formula & method & unit cell volume [Å³] \\
\hline
BH5N2F4 (C2/c, 96 atoms per cell, diffraction) & experiment & 849.8 \\
NbSnS2 (P63/mmc, 8 atoms per cell, diffraction) & experiment & 166.2 \\
BHO2 (P21/c, 48 atoms per cell, diffraction) & experiment & 426.1 \\
Ho6FeBi2 (P-62m, 9 atoms per cell, diffraction) & experiment & 243 \\
KRuO4 (I41/a, 24 atoms per cell, 280 K, neutron powder diffraction) & experiment & 407.9 \\
C9H10 (P21/c, Z = 4, 180 K, diffraction) & experiment & 716.6 \\
Y2GeI2 (R-3m, hexagonal axes, 15 atoms per cell) & experiment & 484 \\
AgIn2 (I4/mcm, Z = 4, X-ray diffraction) & experiment & 266.1 \\
Gd6FeBi2 (P-62m, Z = 1, 190 K, diffraction) & experiment & 255.6 \\
TaTe2Br6 (P-1, 18 atoms per cell, diffraction) & experiment & 589.9 \\
Na2Cu3Ge4O12 (P-1, 21 atoms per cell, 298 K, diffraction) & experiment & 254.4 \\
NaVS2O8 (C2/m, Z = 2, 293 K, diffraction) & experiment & 295.1 \\
ScAlO3 (Pnma, 20 atoms per cell, diffraction) & experiment & 186.1 \\
SiC (15R, R3m, hexagonal axes, Z = 15) & experiment & 310.2 \\
LiH2ClO (Cmcm, 40 atoms per cell, diffraction) & experiment & 444 \\
C9H9N5O (P-1, Z = 2, 100 K, diffraction) & experiment & 452.6 \\